formula, symmetry, system, method, remark, result, measured
KNb₆Se₈, P-3, -, DFT-r2SCAN, -, magnetic moment 0.00 μB per atom, -
tungsten disulfide, P6₃/mmc, "freestanding sheet, 3L", PET-MAD-S 1.6+D3(BJ) (machine-learned potential), -, cleavage energy 0.51 J/m², -
NbTiMo₂, Fm-3m, -, DFT-r2SCAN, -, lowest optical phonon at the zone centre (negative if imaginary) 175.0 cm⁻¹; electron-phonon coupling constant λ 0.768; electrons' mean free path at 300 K 4.438 nm, -
Ba₁₀LaVO₁₃, P4mm, -, r²SCAN+U, -, largest atomic moment 1.44 μB; magnetisation 0.00 T; lead of parallel spins over the best other order -37 meV per magnetic atom, -
RbB₂F₇, P-1, -, r²SCAN+rVV10, -, static dielectric constant 4.9, -
Cs₂LaBr₅, P2₁/m, -, r²SCAN+rVV10, -, formation energy -2.17 eV per atom, -
KCoO₂, P2₁, -, r²SCAN+U, -, magnetic moment 0.00 μB per atom, -
ordered Sn₀.₆Ge₀.₄O₂, P2₁/c, compare: mixture, PBEsol against the same mixture, -, energy in PBEsol above the mixture of its competing phases 52 meV per atom, -
Rb₂MnVBr₆, P2₁/c, -, r²SCAN+U+rVV10, -, "holes' least distance to the next band, among the states near their edge 0.00 eV; hole mass in the lightest direction 4.67 mₑ; hole mass in the heaviest direction 4.99 mₑ; holes' distance to the next band at their edge 0.00 eV", -
LiTiPt₂, I4/mmm, -, DFT-r2SCAN, -, volume 14.2 Å³ per atom, -
NaBeP, P6₃/mmc, -, DFT-HSE06, -, magnetic moment 0.00 μB per atom, -
NaCl-type tin antimonide, -, -, DFT-PBEsol, -, volume 28.2 Å³ per atom, volume = 28.79 Å³/atom (diffraction)
Ti₂RuCu, P4mm, -, PET-OMat-S (machine-learned potential), without LO-TO splitting, highest zone-center phonon 294 cm⁻¹, -
Sc₂Zr₃Sn₃, P6₃/mcm, -, DFT-r2SCAN, -, volume 22.6 Å³ per atom, -
α-diplatinum silicide, -, -, DFT-PBE, -, density of states within about 0.2 eV of the Fermi level 0.247 states/eV per atom; mean Fermi velocity 10.54 10⁵ m/s, -
NiPdSb₂, P-3m1, "wavelength: 300, thickness: 10", DFT-PBEsol, -, least plasma energy over polarisations 4.88 eV; reflectance at 300 nm 52 %; plasmonic quality −ε1/ε2 at 300 nm 0.34; lightness L* 82; redness a* 3; yellowness b* 12, -
CaPd6Al, P4/mmm, -, DFT-r2SCAN, -, density 9.18 g/cm³; cohesive energy 4.32 eV/atom; states at Fermi level 0.506 per eV per atom, -
Hf2WB2, P4/mbm, -, PET-OMAD, -, rise of pressure for each kelvin at fixed volume and 300 K by a learned potential 3.57 MPa/K, -
ordered Cd₀.₅Zn₀.₅S, P3m1, -, DFT-PBEsol, doubtful, static dielectric constant 9.5, -
K₂SiP₂, Ibam, -, DFT-r2SCAN, -, electronic permittivity 5.04, -
CdI2-type tin diselenide, -, "freestanding sheet, 3L", PBE+D3(BJ), -, cleavage energy 0.38 J/m², -
BaCu₂O₂, I4₁/amd, -, r²SCAN+rVV10, -, density 6.08 g/cm³; cohesive energy 4.76 eV/atom, -
γ-titanium aluminide, -, "uniaxially strained by -2.4% along [110], zero transverse strain", DFT (LDA), -, "density of states within about 0.2 eV of the Fermi level 0.896 states/eV per atom; mean Fermi velocity 3.758 10⁵ m/s; Drude plasma energy (mean over directions) 5.168 eV; resistivity times mean free path, ρλ (mean over directions) 8.099 10⁻¹⁶ Ω m²; energy relative to the unstrained cell 4.824 meV/atom; uniaxial stress, positive in tension -4.222 GPa", -
GaBNP, P3m1, -3% (0001) biaxial strain, DFT-PBEsol, -, bulk modulus 204 GPa, -
Ti2Cu2SiP, P4mm, -, DFT-PBEsol, -, magnetic moment 0.00 μB per atom, -
GaAlSb2, P-4m2, at 1 GPa, DFT-PBE, -, change in volume -1.989 %, -
Cs₂P₄Se₁₁, C2, -, r²SCAN+rVV10, -, magnetic moment 0.00 μB per atom, -
CsMgFeP₂, P2₁/c, -, r²SCAN+rVV10, -, largest atomic moment 3.17 μB; magnetisation 0.00 T; lead of parallel spins over the best other order -466 meV per magnetic atom, -
α-tin, -, -0.8% (110) biaxial strain, DFT-r2SCAN, -, volume 35.0 Å³ per atom, unstrained Sn (Fd-3m): volume = 34.19 Å³/atom (diffraction)
TiCu, P4/mmm, in the unit cell of MoCu, DFT-PBE, -, density of states within about 0.2 eV of the Fermi level 0.894 states/eV per atom; mean Fermi velocity 4.373 10⁵ m/s; largest spin moment on one atom 0.000 μB, -
"CuGaSe₂ with 10^16.2 cadmium dopant atoms per cubic centimetre, synthesized at 525 °C with the anion share set to 0 and the copper share to 0", -, -, r²SCAN, -, log10 of the holes per cm³ 20.12; acceptor level 0.0408 eV; log10 of the compensating charge per cm³ 19.14; supersaturation -0.738 eV, -
LiAgO₂, Imm2, -, DFT-r2SCAN, -, magnetic moment 0.00 μB per atom, -